First-principles data

CuGaI4 [I-4], at 1.5 GPa | DFT-HSE06 | lattice constant a 6.032 Å | lattice constant c 11.43 Å | density 5.120 g/cm³ | mean distance to the nearest neighbour 2.568 Å | shortest distance from Ga to its first shell of neighbours 2.561 Å | longest distance from Ga to its first shell of neighbours 2.561 Å [experimental value: CuGaI4 (I-4) at ambient pressure: a = 6.123, c = 11.497 Å (diffraction)]
Ba3Lu2O7 [I4/mmm], -1% biaxial strain in the (110) plane | DFT-r2SCAN | lattice constant a 4.275 Å | lattice constant c 21.65 Å | density 7.336 g/cm³ | mean distance to the nearest neighbour 2.278 Å | shortest distance from Ba to its first shell of neighbours 2.551 Å | longest distance from Ba to its first shell of neighbours 3.063 Å
In4GaAlAs6 [Cm, #8], ε_biax = +0.8% in the (001) plane | DFT-r2SCAN | lattice constant a 18.55 Å | lattice constant b 4.245 Å | lattice constant c 8.386 Å | density 5.196 g/cm³ | mean distance to the nearest neighbour 2.565 Å | shortest distance from In to its first shell of neighbours 2.626 Å
Sc6O3N2 [C2/m] | DFT-r2SCAN | lattice constant a 5.493 Å | lattice constant b 9.506 Å | lattice constant c 5.479 Å | density 4.254 g/cm³ | mean distance to the nearest neighbour 2.184 Å | β of the conventional cell 109.4 °
Mg2LaAu4Zn [R-3m, #166] | DFT-r2SCAN | lattice constant a 4.529 Å | lattice constant c 27.19 Å | density 10.73 g/cm³ | mean distance to the nearest neighbour 2.795 Å | shortest distance between two atoms 2.712 Å
Ba4Au2AsP [P2/m] | DFT-r2SCAN | lattice constant a 8.107 Å | lattice constant b 4.760 Å | lattice constant c 8.247 Å | density 5.819 g/cm³ | mean distance to the nearest neighbour 3.278 Å | β of the conventional cell 109.8 °
La2PdAgSb4 [P-4m2, #115] | DFT-r2SCAN | lattice constant a 4.443 Å | lattice constant c 10.63 Å
L12 CrPd3 [Pm-3m] | DFT-r2SCAN | lattice constant a 3.894 Å | density 10.44 g/cm³ | mean distance to the nearest neighbour 2.754 Å | shortest distance from Cr to its first shell of neighbours 2.754 Å | longest distance from Cr to its first shell of neighbours 2.754 Å
LiS8 [P-1, #2], under an applied pressure of 3 GPa | rVV10 | lattice constant a 5.052 Å | lattice constant b 6.304 Å | lattice constant c 6.189 Å | density 2.480 g/cm³ | mean distance to the nearest neighbour 1.980 Å | shortest distance from S to its first shell of neighbours 1.914 Å
Pd16TaIn15 [Fm-3m] | DFT-r2SCAN | lattice constant a 13.07 Å
SbAlPAs [Cm, #8] | DFT-r2SCAN | lattice constant a 15.07 Å | lattice constant b 3.964 Å | lattice constant c 6.651 Å | density 4.346 g/cm³ | mean distance to the nearest neighbour 2.465 Å | β of the conventional cell 101.6 °
Bi2Te2S [P-1] | DFT-PBEsol | lattice constant a 4.319 Å | lattice constant b 6.214 Å | lattice constant c 12.04 Å